DFT results

compound & space group & experiment & functional & result \\
\hline
PmPaSe4 & C2/m & - & r²SCAN+rVV10 shifted to the HSE06 gap & n∞ 2.60; electronic contribution to the dielectric constant 6.76; refractive index at a wavelength of 589 nm 2.97; Δn(λ → ∞) 0.377; Δn(589 nm) 0.613; direct optical absorption onset E_onset at 1 μm⁻¹ 2.18 eV \\
Br6Na2Zr & No. 162 & - & r²SCAN+rVV10 shifted to the HSE06 gap & n∞ 1.90; electronic contribution to the dielectric constant 3.61; refractive index at a wavelength of 589 nm 1.97; Δn(λ → ∞) 0.005; Δn(589 nm) 0.012; Abbe number Vd 16 \\
Gd2Ni2O5 & P4/mmm & - & r²SCAN+U shifted to the HSE06 gap & n∞ 2.34; electronic contribution to the dielectric constant 5.50; refractive index at a wavelength of 589 nm 2.47; Δn(λ → ∞) 0.089; Δn(589 nm) 0.130; direct optical absorption onset E_onset at 1 μm⁻¹ 2.76 eV \\
Tl3Sm3HfS8 & R-3m & - & r²SCAN+rVV10 shifted to the HSE06 gap & n∞ 2.55; electronic contribution to the dielectric constant 6.50; refractive index at a wavelength of 589 nm 2.76; Δn(λ → ∞) 0.042; Δn(589 nm) 0.063; direct optical absorption onset E_onset at 1 μm⁻¹ 2.70 eV \\
Ca2Fe2N3 & No. 12 & - & r²SCAN shifted to the HSE06 gap & n∞ 3.19; electronic contribution to the dielectric constant 10.2; refractive index at a wavelength of 589 nm 3.47; Δn(λ → ∞) 0.500; Δn(589 nm) 0.896; direct optical absorption onset E_onset at 1 μm⁻¹ 1.59 eV \\
CsFe2I8K & No. 12 & - & r²SCAN+U+rVV10 shifted to the HSE06 gap & n∞ 2.01; electronic contribution to the dielectric constant 4.03; refractive index at a wavelength of 589 nm 2.27; Δn(λ → ∞) 0.039; Δn(589 nm) 0.073; direct optical absorption onset E_onset at 1 μm⁻¹ 2.31 eV \\
Fe3O14P4 & No. 14 & - & r²SCAN+U shifted to the HSE06 gap & n∞ 1.84; electronic contribution to the dielectric constant 3.38; refractive index at a wavelength of 589 nm 1.82; Δn(λ → ∞) 0.069; Δn(589 nm) 0.141; direct optical absorption onset E_onset at 1 μm⁻¹ 1.51 eV \\
lithium thiophosphate & No. 31 & - & r²SCAN shifted to the HSE06 gap & n∞ 2.03; electronic contribution to the dielectric constant 4.11; refractive index at a wavelength of 589 nm 2.09; Δn(λ → ∞) 0.009; Δn(589 nm) 0.009; Abbe number Vd 24 \\
CuRhSiS4 & Imma & - & r²SCAN shifted to the HSE06 gap & n∞ 3.19; electronic contribution to the dielectric constant 10.2; refractive index at a wavelength of 589 nm 3.84; Δn(λ → ∞) 0.095; Δn(589 nm) 0.366; direct optical absorption onset E_onset at 1 μm⁻¹ 1.89 eV \\
gamma-AsNaSe2 & - & - & r²SCAN+rVV10 shifted to the HSE06 gap & n∞ 2.73; electronic contribution to the dielectric constant 7.46; refractive index at a wavelength of 589 nm 3.30; Δn(λ → ∞) 0.363; Δn(589 nm) 0.580; direct optical absorption onset E_onset at 1 μm⁻¹ 2.00 eV \\
Gd7O26Ti8 & No. 1 & - & r²SCAN+U shifted to the HSE06 gap & n∞ 2.16; electronic contribution to the dielectric constant 4.68; refractive index at a wavelength of 589 nm 2.32; Δn(λ → ∞) 0.046; Δn(589 nm) 0.105; direct optical absorption onset E_onset at 1 μm⁻¹ 2.13 eV \\
CsK2Rb3Sb2 & No. 156 & - & r²SCAN+rVV10 shifted to the HSE06 gap & n∞ 2.53; electronic contribution to the dielectric constant 6.40; refractive index at a wavelength of 589 nm 3.09; Δn(λ → ∞) 0.117; Δn(589 nm) 0.094; direct optical absorption onset E_onset at 1 μm⁻¹ 1.07 eV \\
Tl3TaSeS3 & R3m & - & r²SCAN+rVV10 shifted to the HSE06 gap & n∞ 2.66; electronic contribution to the dielectric constant 7.07; refractive index at a wavelength of 589 nm 2.91; Δn(λ → ∞) 0.040; Δn(589 nm) 0.058; Abbe number Vd 7.8 \\
Br9Cs3Sn2Sr & No. 164 & - & r²SCAN+rVV10 shifted to the HSE06 gap & n∞ 1.99; electronic contribution to the dielectric constant 3.96; refractive index at a wavelength of 589 nm 2.14; Δn(λ → ∞) 0.009; Δn(589 nm) 0.015; direct optical absorption onset E_onset at 1 μm⁻¹ 2.69 eV \\
C8H5NO2 & No. 2 & - & r²SCAN+rVV10 shifted to the HSE06 gap & n∞ 1.99; electronic contribution to the dielectric constant 3.98; refractive index at a wavelength of 589 nm 2.17; Δn(λ → ∞) 0.938; Δn(589 nm) 1.217; direct optical absorption onset E_onset at 1 μm⁻¹ 3.19 eV \\
Na5Sn3Tl & No. 14 & - & r²SCAN shifted to the HSE06 gap + SOC & n∞ 4.26; electronic contribution to the dielectric constant 18.1; refractive index at a wavelength of 589 nm 3.62; Δn(λ → ∞) 0.354; Δn(589 nm) 0.616; direct optical absorption onset E_onset at 1 μm⁻¹ 0.65 eV \\
C13H19NO5 & No. 4 & - & r²SCAN+rVV10 shifted to the HSE06 gap & n∞ 1.62; electronic contribution to the dielectric constant 2.61; refractive index at a wavelength of 589 nm 1.63; Δn(λ → ∞) 0.055; Δn(589 nm) 0.059; Abbe number Vd 52 \\
Cs3NbPo4 & No. 217 & - & r²SCAN shifted to the HSE06 gap + SOC & n∞ 2.52; electronic contribution to the dielectric constant 6.33; refractive index at a wavelength of 589 nm 2.73; direct optical absorption onset E_onset at 1 μm⁻¹ 1.24 eV; theoretical onset–gap separation (E_onset − E_gap) 0.00 eV; direct optical absorption onset E_onset at 10 μm⁻¹ 1.85 eV \\
HfLi3S8Sc3 & No. 166 & - & r²SCAN shifted to the HSE06 gap & n∞ 2.50; electronic contribution to the dielectric constant 6.26; refractive index at a wavelength of 589 nm 2.70; Δn(λ → ∞) 0.204; Δn(589 nm) 0.286; direct optical absorption onset E_onset at 1 μm⁻¹ 3.25 eV \\
C16H19BrN2O & No. 2 & - & r²SCAN+rVV10 shifted to the HSE06 gap & n∞ 1.78; electronic contribution to the dielectric constant 3.16; refractive index at a wavelength of 589 nm 1.82; Δn(λ → ∞) 0.256; Δn(589 nm) 0.301; Abbe number Vd 23 \\
yttrium orthoaluminate & No. 63 & YAlO3 (Pnma): size of the birefringence = 0.017 (single crystal, at 589 nm); YAlO3 (orthorhombic distorted perovskite (Pbnm), Pnma): electronic permittivity = 3.677 (single crystal, along a, 300 K, spectroscopic ellipsometry); YAlO3 (perovskite): refractive index = 1.94 (emission peak 347 nm) & r²SCAN shifted to the HSE06 gap & n∞ 1.77; electronic contribution to the dielectric constant 3.15; refractive index at a wavelength of 589 nm 1.80; Δn(λ → ∞) 0.007; Δn(589 nm) 0.007; Abbe number Vd 53 \\
BiO6Ra2Sc & No. 225 & - & r²SCAN shifted to the HSE06 gap & n∞ 2.11; electronic contribution to the dielectric constant 4.44; refractive index at a wavelength of 589 nm 2.18; Abbe number Vd 20; direct optical absorption onset E_onset at 1 μm⁻¹ 3.42 eV; theoretical onset–gap separation (E_onset − E_gap) 0.27 eV \\
I4LiMnRb & No. 82 & - & r²SCAN+U+rVV10 shifted to the HSE06 gap & n∞ 1.83; electronic contribution to the dielectric constant 3.35; refractive index at a wavelength of 589 nm 1.88; Δn(λ → ∞) 0.093; Δn(589 nm) 0.105; Abbe number Vd 23 \\
Rb2HgF5 & C2/c & - & r²SCAN shifted to the HSE06 gap & n∞ 1.60; electronic contribution to the dielectric constant 2.55; refractive index at a wavelength of 589 nm 1.68; Δn(λ → ∞) 0.167; Δn(589 nm) 0.409; direct optical absorption onset E_onset at 1 μm⁻¹ 1.56 eV \\